Simulation summary

1. barium copper oxide BaCu2O2 (space group I41/amd, No. 141): HSE06 volume per atom 16.6 Å³/atom [lab value: volume = 16.48 Å³/atom (diffraction)]
2. copper zinc tungsten oxide CuZnW2O8 (space group P1, No. 1): r2SCAN+U E_above_hull 5 meV atom⁻¹, mass density 7.82 g/cm³
3. TlBSe3 (space group Cc, No. 9), electrons: HSE06 with spin–orbit coupling thermoelectric power at 300 K and a carrier density of 1e+18 cm⁻³ -420 uV/K, thermoelectric power at 300 K and a carrier density of 1e+19 cm⁻³ -232 uV/K, thermoelectric power at 300 K and a carrier density of 1e+20 cm⁻³ -88 uV/K, thermoelectric power at 300 K and a carrier density of 1e+21 cm⁻³ -34 uV/K
4. tetragonal Bi2O2Se(103)/cubic CdS(110): r2SCAN+rVV10 with HSE06 band edges valence-band offset (Bi2O2Se minus CdS) 0.696 eV
5. C20H26CdN4O12S2 (space group P-1, No. 2): r2SCAN+rVV10 electron band mass 34.00 m_e
6. intermetallic Ti4NbAl (space group P21/m, No. 11): r2SCAN (remark: the magnetic order is undecided) magnetic moment 0.00 μB/atom
7. Sr2LuNbO6 (space group P21/c): r2SCAN E_form -3.40 eV/atom
8. silver tantalum selenide Ag2Ta3Se6 (space group Cmc21, No. 36), NM calculation: r2SCAN volume per atom 22.0 Å³/atom